{"formula": "KNbF6 (potassium hexafluoroniobate(V))", "sg": "Fm-3m, cubic", "xc": "HSE", "atomic volume [Å³ per atom]": 23.7, "experimental value": "KNbF6 (P-4c2): volume 16.85 Å³/atom (diffraction)"}
{"formula": "MoW", "sg": "P-1, triclinic", "xc": "r²SCAN", "shear modulus μ [GPa]": 143, "Young's modulus of elasticity [GPa]": 370, "Poisson's coefficient ν": 0.29, "ρ [g cm⁻³]": 14.7, "bulk modulus −V(∂P/∂V) [GPa]": 296, "universal elastic anisotropy (AU)": 0.11}
{"formula": "Cu2Ca4BaN4", "sg": "P4/ncc, tetragonal", "case": "at 600 K", "xc": "r²SCAN", "phonon thermal conductivity in the a direction inside one 100 nm grain [W/m·K]": 1.5, "lattice contribution to the thermal conductivity along b within one grain of size 100 nm [W/m·K]": 1.5, "lattice contribution to the thermal conductivity along c within one grain of size 100 nm [W/m·K]": 2.2}
{"formula": "SnCaNaK", "sg": "F-43m, cubic", "xc": "LC-ωPBE", "theoretical band-gap energy [eV]": 4.88}
{"formula": "ZnAu4Sc5", "sg": "P4/mmm, tetragonal", "xc": "r²SCAN", "NN Sc–Zn separation [angstrom]": 2.89, "NN Sc–Au separation [angstrom]": 2.90}
{"formula": "PdAu6Zn2", "sg": "C2/m", "xc": "r²SCAN", "ρ × λ (worst axis) [×10⁻¹⁶ Ω m²]": 13.9}
{"formula": "SnCd3Se4", "sg": "I-42m, tetragonal", "case": "-1% uniaxial strain along [100]", "xc": "HSE", "remark": "without LO-TO splitting", "highest optical phonon frequency at Γ [cm-1]": 171}
{"formula": "AlSmGe", "sg": "I4_1md, tetragonal", "case": "electrons as charge carriers", "xc": "HSE", "S at carrier concentration 1e+18 cm⁻³ and T = 300 K [uV/K]": -2, "S at carrier concentration 1e+19 cm⁻³ and T = 300 K [uV/K]": -7, "S at carrier concentration 1e+20 cm⁻³ and T = 300 K [uV/K]": -38, "S at carrier concentration 1e+21 cm⁻³ and T = 300 K [uV/K]": -55}
{"formula": "Sn3Ge", "sg": "P-4m2, tetragonal", "xc": "r²SCAN", "reflectance at 450 nm [%]": 47, "reflectance at 550 nm [%]": 42, "reflectance at 633 nm [%]": 42, "reflectance at 650 nm [%]": 43}
{"formula": "SnIn2O5", "sg": "Pnma, orthorhombic", "case": "(013) surface plane", "xc": "r²SCAN", "surface ionization energy [eV]": 6.87}
{"formula": "Hf3Sr2O8", "sg": "C2/m, monoclinic", "case": "at 600 K", "xc": "r²SCAN", "50% thermal conductivity accumulation frequency at 100 nm grain size [cm-1]": 58, "90% thermal conductivity accumulation frequency at 100 nm grain size [cm-1]": 191}
{"formula": "Ca3Nb4O12F2", "sg": "R-3m", "xc": "HSE", "net magnetic moment μ [μB per atom]": 0.00}
{"formula": "Ga4AgPt3Y2", "sg": "P-4m2, tetragonal", "xc": "r²SCAN", "reflectance at 450 nm [%]": 48, "reflectance at 550 nm [%]": 54, "reflectance at 633 nm [%]": 63, "reflectance at 650 nm [%]": 64}
{"formula": "baryte (barium sulphate)", "case": "N_O, site 4c at 0.41 0.25 0.89", "xc": "r²SCAN with HSE06 band edges", "ZPL of the conduction-band-to-defect transition (initial charge state 0) [eV]": 5.15, "relaxation energy for electron capture in charge state 0 [eV]": 1.71, "mean phonon energy of the q → q − 1 electron-capture transition with q = 0 [meV]": 81, "PL peak position for radiative electron capture by the 0 charge state [eV]": 3.44, "emission FWHM at 300 K for electron capture in charge state 0 [eV]": 0.92}
{"formula": "NpCu2Cs2Te4", "sg": "C2/m, monoclinic", "xc": "r²SCAN+rVV10", "electron effective mass at 3° from the a axis [m0]": 1.4, "b-axis electron effective mass [m0]": 5.5, "me* at 3° from the ab-plane normal [m0]": 10}
{"formula": "Ga3BiTe2", "sg": "I4/mmm", "xc": "AM05", "atomic volume [Å³ per atom]": 24.9}